Reported measurements

Q: What unit-cell volume has been measured for Ho2CuTe2S2O14 (P-1, Z = 1, 298 K, diffraction)?
A: 280 Å³.